Simulation summary

With MACE-MPA-0 (machine-learned potential), we obtain for the hafnium zirconium nitride Hf₃ZrN [Pm3̄m] a lowest optical-branch frequency at the BZ center (negative for an imaginary mode) of 68.12 cm⁻¹.
Calculations on ScMg₃Au₂ intermetallic [Pmc2₁] with r2SCAN meta-GGA yield an ε″ (interband, 3 eV) of 9.1 and an ε″ (interband, 5 eV) of 4.1.
Calculations on potassium sodium niobate (KNaNb₂O₆) [Pm] (-1.5% equibiaxial strain in (001)) with r2SCAN+D3(BJ) yield an orientationally averaged electronic relative permittivity ε_r,∞ of 4.743 and a n_avg (long-wavelength limit, mean over directions) of 2.178. When Na0.5K0.5NbO3 (alloy, Amm2) is measured, the refractive index is 2.23 (film, at 670 nm, along c, 298 K, approximate value, waveguide refractometry). When unstrained KNaNb2O6 (alloy, Amm2) is measured, the electronic permittivity is 4.8 (99% dense, 295 K, oscillator fit to infrared reflectivity and THz spectra).
Calculations on YPd intermetallic [Cmcm] with DFT (PBEsol) yield a lowest optical-branch frequency at the BZ center (negative for an imaginary mode) of 93.60 cm⁻¹.
Calculations on the vanadium chromium carbide VCr₂C₂ [Cmcm] with r2SCAN meta-GGA yield a 3d-projected local density of states at the Fermi level per eV per vanadium atom of 0.92, a 3d-projected local density of states at the Fermi level per eV per chromium atom of 0.88 and a 2p-projected local density of states at the Fermi level per eV per carbon atom of 0.095.
Calculations on Rb2PaNp2Se6 [C2/m] with HSE06 hybrid DFT yield a computed E_g of 1.8 eV.
Calculations on C₄H₂N₂O₄ [P2₁2₁2₁] with r2SCAN+rVV10 yield an E(VB) − E(VB−1) of 0.00 eV.
With r2SCAN meta-GGA, we obtain for the (213̄0) facet of ErHgSn intermetallic [P6₃mc] a γ_surf of 0.7 J m-2.
Calculations on Li_Cd in magnesium cadmium oxide MgCdO₂ [Cm] (2a site at (0.75, 0, 0.23)) with HSE06 hybrid DFT (remark: further charges may be stable) yield a transition level ε(1-/1+) measured from the VBM of 0.66 eV and a transition level ε(1-/1+) measured down from the CBM of 1.76 eV.
With r2SCAN+rVV10 with HSE06 band edges, we obtain for In on Cd's site in HgCd3Se4 [Pmn21] (site 4b at 0.25 0.67 0.0, in the growth that favours it most) a formation energy in the +1 charge state with the Fermi level at the valence band maximum of -0.97 eV and a formation energy in the 0 charge state with the Fermi level at the valence band maximum of 0.16 eV.
Calculations on Fr3YbF6 [R-3m] with r2SCAN meta-GGA yield a magnetic moment of 0.1 μ_B/atom.
Calculations on the lithium cadmium molybdenum fluoride Li₂CdMoF₈ [C2/m] with r2SCAN+U yield a minimum Mo–F interatomic distance of 1.92 Å, a minimum Li–F interatomic distance of 1.93 Å and a minimum Cd–F interatomic distance of 2.11 Å.
With r2SCAN+U, we obtain for the (011̄2) facet of zinc iron rhodium oxide Zn₂Fe₃RhO₈ [R3̄m] (outermost layer half a plane of Zn, subsurface Fe₂O₄, from the bulk band edges) a surface ionization potential (IP) of 5.3 eV.
Calculations on the lithium calcium thorium chloride Li₂CaThCl₈ [P1̄] with r2SCAN+rVV10 shifted to the HSE06 gap yield a refractive index in the long-wavelength limit of 1.69, an ion-clamped dielectric constant of 2.87, a real refractive index (589 nm) of 1.72, a Δn(λ → ∞) of 0.040, a refractive-index anisotropy at 589 nm of 0.044 and a constringence of 42.
Calculations on mobile holes (h⁺) in NaZn₂(HPO₄)(PO₄) [P1̄] with HSE06+SOC (remark: The holes are so heavy that they may hop rather than move in bands, which the calculation assumes) yield a maximum S²σ/τ at 300 K of 5.3 ×10¹⁰ W/(m K² s), a maximum S²σ/τ at 600 K of 6.2 ×10¹⁰ W/(m K² s) and a maximum S²σ/τ at 900 K of 6.8 ×10¹⁰ W/(m K² s).
Calculations on the rubidium sodium mercury arsenide Rb₂Na₂HgAs₂ [R3̄m] (at the lattice parameters of K₂Na₂HgAs₂) with DFT-LDA yield a lowest optical-branch frequency at the BZ center (negative for an imaginary mode) of 22.12 cm⁻¹.
With WC, we obtain for Cd₃Zn₂Se₂Te₃ [R3m] (strained +2.25% in shear between [11̄00] and [0001]) a harmonic mean of the directional hole effective masses of 0.181 m_0.
With HSE06 hybrid DFT, we obtain for C₁₄H₁₂N₂O₆ [P2₁/c] a computed E_g of 3.5 eV.
Calculations on the (1 0 0) facet of Zn₁₂GaAl₃Sb₈Te₁₀ [P1] with r2SCAN+rVV10 (remark: may be polar) yield a γ_surf of 0.6 J m-2.
With r2SCAN+rVV10, we obtain for CsNpSeS [P3̄m1] an ab-plane hole mass of 0.53 m_0.
Calculations on wurtzite lanthanum nitride [P6₃mc] with r2SCAN meta-GGA yield an ion-clamped dielectric constant of 6.55, an ε_ionic of 10.9, a n of 2.56, a Δn of 0.031, an optical reflectivity at photon energies below E_g of 0.192 and an optical polarizability of 6.79 Å³ per formula unit.
Calculations on NiPt2F11 [Ibam] with HSE06 hybrid DFT yield a max abs(m) in Ni atomic spheres of 1.80 μB and a max abs(m) in Pt atomic spheres of 0.21 μB.
Calculations on NiCu₂In₄ intermetallic [R3̄m] with PET-MAD-S 1.6 (machine-learned potential) (remark: without LO-TO splitting) yield a top zone-centre optical mode of 232 cm⁻¹.
With r2SCAN meta-GGA, we obtain for the manganese iron cobalt antimonide MnFeCoSb [F4̄3m] an E_form of 0.0 eV atom⁻¹.